Calculated properties

manganese scandium vanadium oxide MnSc2VO6 in P1
functional: r²SCAN+U
average Mn Bader charge: 1.55 e
average Sc Bader charge: 2.10 e
average V Bader charge: 2.18 e
average O Bader charge: -1.32 e

chromium rhodium selenide CrRh2Se4 in C2/m
functional: r2SCAN
average Cr Bader charge: 1.16 e
average Rh Bader charge: 0.31 e
average Se Bader charge: -0.44 e

ordered RhIn0.75Ga0.25 in P4/mmm
functional: r2SCAN
unscreened Drude plasma energy: 4.97 eV
minimum principal-axis bare plasma energy ħω_p,min: 4.74 eV
lowest bulk plasmon energy: 12.14 eV
fraction of incident sunlight absorbed by an opaque specimen: 45 %
light transmittance τv of a 10 nm layer: 31 %
hyperbolic window width: 0.00 eV

CNTiZr in R3m
functional: r2SCAN
minimum Ti–C interatomic distance: 2.18 angstrom
minimum Ti–N interatomic distance: 2.21 angstrom
minimum Zr–N interatomic distance: 2.28 angstrom

Ni6Al5Ga in Cmmm
functional: r2SCAN
cell volume per atom: 11.8 Å^3/atom

BaNbO2N in P4/mmm
functional: HSE06
calculated Eg (direct): 1.05 eV
calculated band-gap energy (incl. SOC): 1.01 eV
calculated smallest direct gap including spin–orbit coupling (SOC): 1.01 eV
measured: BaNbO2N (alloy, Pm-3m): band gap = 1.79 eV (diffuse reflectance)

CaMg(HAsO4)2·2H2O in P-1
functional: r²SCAN+rVV10 shifted to the HSE06 gap
long-wavelength refractive index: 1.62
ion-clamped dielectric constant: 2.61
n(589 nm): 1.63
Δn (long-wavelength limit): 0.024
birefringence value (Δn) at λ = 589 nm: 0.024
Abbe number (νd): 63

intermetallic Y2Pt4ZnAl3 in P-4m2
functional: PBEsol
calculated VBM–CBM gap: 0.00 eV

Ga2MgO6Si in R3
functional: r²SCAN+D3(BJ)
wavenumber of the lowest-lying optical phonon at the Brillouin zone centre (negative if imaginary): 192.7 1/cm
orientationally averaged electronic relative permittivity εr,∞: 3.509
directionally averaged long-wavelength refractive index: 1.873
birefringence (ne − no): -0.024

molybdenum chromium boride MoCr2B4 in Immm
functional: r2SCAN
calculated VBM–CBM gap: 0.00 eV

C4H4CaO6 in C2/c, S on O's site, site 8f at 0.1 0.46 0.8
functional: HSE06
donor level (0/+1) above Ev: 1.14 eV
donor level (0/+1) below Ec: 5.17 eV

intermetallic Sc6MgHf in P4/mmm
functional: r2SCAN
B0: 57 GPa

Ti2CoNiSi2 in R3m
functional: r2SCAN
lattice parameter along the a axis: 3.854 angstrom
unit-cell parameter c: 20.29 angstrom
theoretical density: 5.145 g/cm³
mean nearest-neighbor separation: 2.347 angstrom

GeTe4Zr in Cmc21, structure relaxed with r2SCAN+rVV10
functional: G0W0@PBE
calculated Eg (direct): 0.72 eV

Fr2Li2P2Se6 in C2/m
functional: r²SCAN+rVV10
Vzz(Fr): 18.6 ×10²¹ V/m²
ηQ(Fr): 0.30
Vzz(Li): 0.157 ×10²¹ V/m²
ηQ(Li): 0.80
magnitude of the Li quadrupole coupling constant: 0.152 MHz
highest nuclear quadrupole resonance frequency of lithium: 0.084 MHz

intermetallic Ti2VIr in Fm-3m
functional: r2SCAN
abs(m_spin) on V (SOC): 1.82 Bohr magnetons
net spin magnetisation including spin-orbit coupling: 1.88 μB per formula unit

intermetallic WFe4Ir in F-43m
functional: r2SCAN
d ln M/d ln V: 1.16
K: 227 GPa

Po2RbSc in R-3m
functional: r²SCAN+rVV10 shifted to the HSE06 gap
calculated absorption onset relative to the band gap: 0.56 eV
photon energy at which the direct absorption coefficient reaches 10 μm⁻¹: 2.03 eV
direct-transition absorption coefficient α(589 nm): 13 per μm
ideal solar cell efficiency for a 0.5 μm thick absorber with direct absorption only: 15.9 %

ScGaO3 in C2/c
functional: r2SCAN
constant-volume temperature coefficient of the bandgap at 300 K: -0.71 meV/K
explicit (electron-phonon) part of the zero-point shift of Eg: -509 meV
explicit electron-phonon contribution to the Eg shift at 300 K (zero-point plus thermal): -617 meV

zinc-blende Si0.5Ge0.5 in F-43m, B_Si-V_Ge, alloy with ordered site occupancy
functional: HSE06
remark: B_Si–v_Ge(-2) can rearrange into a lower defect; B_Si(-1) can rearrange into a lower defect; v_Ge(-1) can rearrange into a lower defect
Eb (> 0 is attractive) for B_Si^{-1} + V_Ge^{-1} -> (B_Si-V_Ge)^{-2}: -0.32 eV

Bi6TeO12 in R-3, electrons
functional: r²SCAN+SOC
(PF/τ)_max (300 K): 16 ×10¹⁰ W/(m K² s)
(PF/τ)_max (600 K): 25 ×10¹⁰ W/(m K² s)
(PF/τ)_max (900 K): 29 ×10¹⁰ W/(m K² s)

Li2(OH)I in Pnma, I vacancy, in the growth that favours it most
functional: r²SCAN with HSE06 band edges
defect formation energy at the valence band maximum (q = +1): -1.24 eV
defect formation energy at the valence band maximum (q = 0): 2.66 eV
defect formation energy at the valence band maximum (q = -1): 7.68 eV

Na2AgBiBr6 in R3
functional: r²SCAN+rVV10
average electron effective mass: 0.84 m_0

ordered Ga0.25Al0.75N in Pm, Ga_Al defect, 1a position (0.5, 0, 0.33), optimal growth conditions for forming this defect
functional: r²SCAN with HSE06 band edges
defect formation energy at the valence band maximum (q = 0): 0.06 eV